Computed values

Formula & Space group & Functional & Remark & ω_max(Γ) [cm⁻¹] & expt. \\
\hline
rhombohedral NbS2 & R-3m, No. 166 & r2SCAN+rVV10 & has imaginary modes; without LO-TO splitting & 400 & NbS2 (3-layer polytype, R3m): highest zone-centre phonon = 450 cm⁻¹ (Raman spectroscopy) \\